Calculated properties

According to DFT-r2SCAN, trigonal ordered K1.5Li0.5BeH4 (space group P-3m1, No. 164) has a mean atoms-in-molecules (AIM) charge on K of 0.81 e, a mean atoms-in-molecules (AIM) charge on Li of 0.89 e, a mean atoms-in-molecules (AIM) charge on Be of 1.61 e and a mean atoms-in-molecules (AIM) charge on H of -0.82 e. According to DFT-r2SCAN, K3Tl2RhO6 (space group C2/m) has an occupation n_3p per K atom of 5.9, a centre of gravity of the occupied K 3p states with respect to the top of the valence band of -13.65 eV, an occupation n_6s per Tl atom of 1.0, a centre of gravity of the occupied Tl 6s states with respect to the top of the valence band of -5.68 eV, an occupation n_6p per Tl atom of 0.7 and a centre of gravity of the occupied Tl 6p states with respect to the top of the valence band of -3.77 eV. At the DFT-r2SCAN level, Sc2ZrAl6 (space group P6/mmm) shows a real part of the dielectric function at 633 nm of 4.5 and an imaginary part of the relative permittivity at 633 nm of 18. At the DFT-r2SCAN level, a random mixed crystal of ZrV0.25Mn0.75P (space group Pnma, No. 62) shows a mixing enthalpy ΔH_mix of 17.5 meV/atom, an interaction parameter Ω of 0.280 eV per shared site, a net spin magnetization of 0.58 μB/atom, a calculated density of 6.46 g/cm^3 and a volume in excess of the Vegard's law prediction of 1.1 %. According to r2SCAN with spin–orbit coupling, holes in orthorhombic Sr2CdAs2 (space group Cmc21, No. 36) (remark: The undoped crystal's own electrons and holes change the coefficient by 10 μV/K or more up to 10¹⁸ per cm³ at 900 K, and the second set's often at heavier doping and lower temperature too. Those values hang on the gap, and on giving electrons and holes the same relaxation time. r2SCAN usually makes a gap too narrow. HSE06 gives these bands a gap of 1.19 eV) has a thermopower S with 1e+18 carriers/cm³ at 300 K of 411 uV/K, a thermopower S with 1e+19 carriers/cm³ at 300 K of 224 uV/K, a thermopower S with 1e+20 carriers/cm³ at 300 K of 96 uV/K and a thermopower S with 1e+21 carriers/cm³ at 300 K of 38 uV/K. At the PET-OMAD-S (machine-learned potential) level, Nb4Mo (space group I4/m) shows a lowest zone-center optical phonon frequency (negative if imaginary) of 136.5 cm-1. According to DFT-r2SCAN, orthorhombic KNa2IrN2 (space group Pnnm, No. 58) has a volume of 20 Å³ per atom. At the PET-MAD-S 1.6+D3(BJ) (machine-learned potential) level, cubic polonium(IV) oxide (PoO2) (space group Fm-3m, No. 225) (biaxial ε∥ = +3%, (001) plane) shows a lowest zone-center optical phonon frequency (negative if imaginary) of -122.7 cm-1. According to DFT-r2SCAN, Li2PdSe2 (space group Cmc21) has an energy above the hull (EAH) of 70 meV/atom, an atomisation energy per atom of 3.41 eV per atom and a calculated density of 4.71 g/cm^3. According to r2SCAN+rVV10 with HSE06 band edges, interstitial mercury in tetragonal Hg4BeSe5 (space group I-4, No. 82) (at the defect's most favorable μ limit) (remark: further charges may be stable) has a formation energy at the VBM for charge state +2 of 0.36 eV, a formation energy at the VBM for charge state +1 of 0.97 eV and a formation energy at the VBM for charge state 0 of 1.59 eV. According to r2SCAN+rVV10, monoclinic Tl2MnHf2Se6 (space group C2/m, No. 12) has a total magnetic moment per atom of 0.0 μB/atom. At the r2SCAN+rVV10 level, ZrO2(001) (P42/nmc)/Ta(100) (Im-3m) (remark: this method missed its lab check) shows a film k-value (static, out-of-plane) of 17.6. At the r2SCAN+U level, BaPbCu2F8 (space group I422) shows an energy above the hull (EAH) of 21 meV/atom, a calculated density of 5.57 g/cm^3 and a spin-orbit-corrected formation energy per atom of -2.602 eV per atom. At the r2SCAN+U level, NiCoCrO4 (space group P41) shows a conduction-band effective mass of 1.90 m₀. At the DFT-r2SCAN level, monoclinic NiPdSi2 (space group P21/m, No. 11) shows a formation energy of -0.5 eV per atom. At the WC level, ZnTe (space group P6422) (-1.2% biaxial strain in the (11-20) plane) shows a strain energy of 2.724 meV/atom and a mean in-plane stress σ∥ (positive = tensile) of -1.438 GPa. According to DFT-r2SCAN, Ba3Sc2O5F2 (space group I4/mmm) (at 300 K) has a 50% thermal conductivity accumulation frequency of 62 cm-1 and a 90% thermal conductivity accumulation frequency of 340 cm-1. According to DFT-r2SCAN, tetragonal SrNp2F12 (space group I4/mcm, No. 140) has a specific heat cv at 298 K of 0.411 J/(g K). According to DFT-r2SCAN, monoclinic Sc8MgIr2 (space group C2/m, No. 12) has an ωp of 1.49 eV, an rms Fermi velocity ⟨v_F²⟩^(1/2) of 1.51 ×10⁵ m/s, a ρ·λ of 36.8 ×10⁻¹⁶ Ω m², a lowest Drude plasma frequency of 1.16 eV, a highest plasma frequency ωp in any direction of 1.72 eV and a ρ0λ along the best axis of 27.9 ×10⁻¹⁶ Ω m². According to r2SCAN+rVV10, Re(0001) (P63/mmc)/SrN2O6(111) (Pa-3) has a smallest cross-interface atomic separation of 2.00 Å and a potential step due to the interface dipole of -0.228 eV. According to rVV10, monoclinic C2H2N6O4 (space group P21/c, No. 14) (6 GPa) (remark: doubtful: two programs disagree under rVV10) has a reciprocal of the direction-averaged inverse hole effective mass of 4.841 m₀. According to DFT-HSE06, monoclinic Cs2TiI4Cl2 (space group C2/m, No. 12) has a calculated minimum direct band gap of 2.01 eV, a calculated band-gap energy (incl. SOC) of 1.79 eV and a calculated minimum direct band gap with spin-orbit coupling of 1.83 eV. According to a Pourbaix diagram (r2SCAN, with tabulated energies of ions and oxides), keatite (silicon(IV) oxide) (space group P43212, No. 96) (pH: 7) has a Pourbaix decomposition energy at pH 7 and 1.23 V of 0.05 eV per atom, a proportion of atoms other than O and H forming aqueous or gaseous species at 1.23 V and pH 7 of 100 % and a volume of O-bearing solid corrosion products normalized to the volume of material consumed (pH 7, 1.23 V) of 0.0. According to Stillinger-Weber (force field), Cd4Se3Te (space group Pmm2) has a volume of 29 Å³ per atom.